Simulation summary

We ran DFT-PBEsol on SrAg5 (space group P6/mmm) and found that its bulk modulus is 77 GPa.
As measured, CsI (Pm-3m) has a bulk modulus of 12.6 GPa (adiabatic). We ran AM05 on CsCl-type cesium iodide and found that its bulk modulus is 12 GPa.
We ran MACE-MPA-0 (machine-learned potential) on RuCuAl₂ (space group No. 123) and found that its bulk modulus is 161 GPa.
When LiCaN (space group P42/mmc) is calculated with DFT (r2SCAN), the bulk modulus is 70 GPa.
We ran PET-OMAD-S (machine-learned potential) on LaHg₂ (space group No. 191) and found that its bulk modulus is 58 GPa.
When CoSi (P213) at ambient pressure is measured, the bulk modulus is 207 GPa. When B20 cobalt monosilicide (space group No. 198) (at 3 gigapascals) is calculated with DFT-PBEsol, the bulk modulus is 256 GPa.
We ran DFT-PBEsol on WTaGe₂Si₂ (space group No. 99) and found that its bulk modulus is 194 GPa.
We ran DFT-PBEsol on cesium auride (space group No. 221) (+2.4% equibiaxial strain in (110)) and found that its bulk modulus is 13 GPa.
When AgCu₃Ni₂Al₂ (space group No. 25) is calculated with SevenNet-l3i5 (machine-learned potential), the bulk modulus is 132 GPa.
When Sr₂Pb (space group No. 62) is calculated with DFT-PBEsol, the bulk modulus is 23 GPa.
We ran DFT (r2SCAN) on Lu₂Ni₂Ge (space group No. 71) and found that its bulk modulus is 115 GPa.
In experiments on BP (F-43m) at ambient pressure, the bulk modulus is 172 GPa. When zincblende boron phosphide (at 10 gigapascals) is calculated with DFT-PBEsol, the bulk modulus is 206 GPa.